Simulation summary

Task: estimate the PBEsol result for NiCu₃Al [I4mm, No. 107] (remark: doubtful: the cell is unstable against strain in DFT).
Answer: single-crystal elastic constant C11 151.0 GPa, single-crystal elastic constant C12 190.0 GPa, single-crystal elastic constant C13 143.4 GPa, single-crystal elastic constant C33 213.0 GPa and single-crystal elastic constant C44 112.4 GPa

Task: estimate the r2SCANh result for trichromium silicide [Pm3̄n, No. 223] (remark: in the listed cell's axes, as a mean over any domains of the calculated R-3c structure).
Answer: single-crystal elastic constant C11 188 GPa, single-crystal elastic constant C12 57.2 GPa, single-crystal elastic constant C13 57.2 GPa, single-crystal elastic constant C33 188 GPa, single-crystal elastic constant C44 89.2 GPa and single-crystal elastic constant C66 89.2 GPa
Experiment gives it a C11 of 415.5 GPa (single crystal, ultrasonic wave speeds), a C12 of 98.7 GPa and a C44 of 128.7 GPa (single crystal, ultrasonic wave speeds).

Q: What does PBE+D3 give for inverse spinel diiron nickel tetraoxide [Imma, No. 74] (remark: D3 may have made this false; in the model cell's axes, which needn't be the real crystal's)?
A: The single-crystal elastic constant C11 is 265 GPa, the single-crystal elastic constant C12 is 127 GPa, the single-crystal elastic constant C13 is 140 GPa, the single-crystal elastic constant C33 is 251 GPa, the single-crystal elastic constant C44 is 64.6 GPa and the single-crystal elastic constant C66 is 51.1 GPa.

Q: What does MACE-MPA-0 (machine-learned potential) give for As₂O₂Se [I4/mmm, No. 139]?
A: The single-crystal elastic constant C11 is 148.5 GPa, the single-crystal elastic constant C12 is 127.0 GPa, the single-crystal elastic constant C13 is 39.93 GPa, the single-crystal elastic constant C33 is 116.4 GPa and the single-crystal elastic constant C44 is -2.51 GPa.

Task: estimate the PBEsol result for Cs₂La₂OSe₃ [P3m1, No. 156] (remark: doubtful: the cell is unstable against strain in DFT).
Answer: single-crystal elastic constant C11 42.66 GPa, single-crystal elastic constant C12 55.80 GPa, single-crystal elastic constant C13 21.77 GPa, single-crystal elastic constant C33 67.92 GPa and single-crystal elastic constant C44 16.09 GPa

Q: What does PET-MAD-S 1.6 (machine-learned potential) give for Rb2SiH6 [Fm-3m] (on the lattice of Cs2SiH6)?
A: The single-crystal elastic constant C11 is 8.67 GPa, the single-crystal elastic constant C12 is 5.90 GPa and the single-crystal elastic constant C44 is -7.44 GPa.